Simulation summary

Calculations on triclinic Ge13PPdSi17 (space group #1) with r2SCAN yield a PDOS(E_F) of palladium 4d orbitals per eV per atom of Pd of 0.54, a PDOS(E_F) of germanium 4s orbitals per eV per atom of Ge of 0.023, a PDOS(E_F) of germanium 4p orbitals per eV per atom of Ge of 0.10, a PDOS(E_F) of silicon 3p orbitals per eV per atom of Si of 0.094 and a PDOS(E_F) of phosphorus 3p orbitals per eV per atom of P of 0.15.
With r2SCAN, we obtain for LaAcO2Te (space group I4mm) an average La vibrational frequency ω_av of 130 1/cm, an average Ac vibrational frequency ω_av of 103 1/cm, an average O vibrational frequency ω_av of 357 1/cm and an average Te vibrational frequency ω_av of 82 1/cm.
Calculations on monoclinic SbSe2Sn4Te (space group #10) with r2SCAN+rVV10 yield a computed E_g^SOC of 0.00 eV.
With r2SCAN, we obtain for SrAg8Ga4 (space group I4/mmm) a formation energy per atom of -0.14 eV atom⁻¹.
In the lab, ZnTe (P63mc) shows a band gap of 2.3 eV (nanostructure, micro-photoluminescence of single nanowires at room temperature). With HSE06, we obtain for Be substituting for Zn in wurtzite ZnTe (space group P63mc) (1 in 18) a computed largest E_g near the Fermi energy of 2.438 eV and a computed gap between the highest occupied and lowest unoccupied levels of 2.438 eV.
Calculations on MnFe7(PO4)8 (space group Pm) with r2SCAN+U yield a second-order elastic constant C11 of 129 GPa, a second-order elastic constant C12 of 7.4 GPa, a second-order elastic constant C13 of 41.9 GPa, a second-order elastic constant C22 of 151 GPa, a second-order elastic constant C23 of 2.6 GPa and a second-order elastic constant C33 of 157 GPa.
Calculations on tetragonal AuInZr6 (space group #123) with r2SCAN yield a PDOS(E_F) of zirconium 4d orbitals per eV per atom of Zr of 0.97, a PDOS(E_F) of gold 5d orbitals per eV per atom of Au of 0.14, a PDOS(E_F) of indium 5s orbitals per eV per atom of In of 0.013 and a PDOS(E_F) of indium 5p orbitals per eV per atom of In of 0.15.
Calculations on tetragonal BrKORb2 (space group #123) with HSE06 yield a computed minimum direct band gap of 1.76 eV and a computed E_g^SOC of 1.76 eV.
With r2SCAN+SOC, we obtain for holes in Ba2ZnS3 (space group Pnma) a Seebeck coefficient α for a doping density of 1e+18/cm³ at 300 K of 543 uV/K, a Seebeck coefficient α for a doping density of 1e+19/cm³ at 300 K of 348 uV/K and a Seebeck coefficient α for a doping density of 1e+20/cm³ at 300 K of 178 uV/K.
Calculations on rhombohedral AmB2HfO6 (space group #167) with r2SCAN yield a magnetic moment per atom of 0.70 μ_B/atom.
With Stillinger-Weber (force field), we obtain for trigonal Hg3SeTe5Zn3 (space group #156) a G_VRH of 17.59 GPa, a Young's modulus E in the Hill approximation of 47.16 GPa, a single-crystal elastic constant C11 of 71.56 GPa, a single-crystal elastic constant C12 of 37.52 GPa, a single-crystal elastic constant C13 of 35.86 GPa and a single-crystal elastic constant C33 of 81.85 GPa.
With PET-OMat-S (machine-learned potential), we obtain for Ti3AsN (space group P63/mmc) a lowest optical phonon frequency at Γ (imaginary shown as negative) of 70.39 1/cm.
With r2SCAN, we obtain for tetragonal MnRu2Ta (space group #123) an average QTAIM atomic volume of Ta of 12.8 Å³, an average QTAIM atomic volume of Mn of 10.7 Å³ and an average QTAIM atomic volume of Ru of 17.6 Å³.
Calculations on trigonal O14P2Pb3PoZn3 (space group #150) with r2SCAN yield a V_zz at the Pb nucleus of -28.6 ×10²¹ V/m², a (V_xx − V_yy)/V_zz at the Pb site of 0.61, a V_zz at the Zn nucleus of -5.17 ×10²¹ V/m², a (V_xx − V_yy)/V_zz at the Zn site of 0.45, an absolute value of the nuclear quadrupole coupling constant of zinc of 15.3 MHz and a frequency of the uppermost Zn NQR line of 4.42 MHz.
Calculations on monoclinic AlO3Sc (space group #11) ((100) in-plane biaxial strain of +1.5%) with SCAN0 yield a computed direct band gap of 7.889 eV.
With PBEsol, we obtain for Ta2VN3 (space group P63/mmc) a formation energy per atom of -1.13 eV atom⁻¹.
Calculations on tetragonal EuLaRu4Si4 (space group #123) with r2SCAN yield an absolute value of the nuclear quadrupole coupling constant of europium of 413 MHz, a frequency of the uppermost Eu NQR line of 124 MHz, a V_zz at the Ru nucleus of 6.83 ×10²¹ V/m², a (V_xx − V_yy)/V_zz at the Ru site of 0.07, an absolute value of the nuclear quadrupole coupling constant of ruthenium of 76.0 MHz and a frequency of the uppermost Ru NQR line of 22.8 MHz.
With r2SCAN, we obtain for BaMnGa2Ge (space group P4/mmm) an interband contribution to ε_2 at 3 eV of 19 and an interband contribution to ε_2 at 5 eV of 6.0.
As measured, GaN (wurtzite, P63mc) has a bulk modulus of 210 GPa (300 K, adiabatic, from the measured elastic constants). With r2SCAN, we obtain for tetragonal GaN (space group #136) a bulk elastic modulus of 185 GPa.
With PBEsol, we obtain for tetragonal Mg2SeTe3Zn2 (space group #115) a lowest optical phonon frequency at Γ (imaginary shown as negative) of 36.54 1/cm, an average ε_∞ of 6.868 and an isotropically averaged refractive index n(λ → ∞) of 2.621.
With r2SCAN+rVV10, we obtain for Na2TlReCl8 (space group P2/m) an absolute value of the spin moment μ_S at the Re site (SOC included) of 1.64 Bohr magnetons.
Calculations on monoclinic RhSn3Sr3 (space group #12) with r2SCAN yield an electronic density of states at the Fermi level N(E_F) of 0.52 per eV per atom.
With r2SCAN, we obtain for Hf4NiB (space group P63/mmc) a density of 11.98 g/cc, a signed distance to the hull of all other phases (positive above) of 278 meV/atom, a cohesive energy per atom of 6.20 eV atom⁻¹ and a DOS at E_F of 0.87 per eV per atom.
Calculations on tetragonal BeCdP4Si2 (space group #82) with PBEsol yield an electron effective mass of 0.34 mₑ.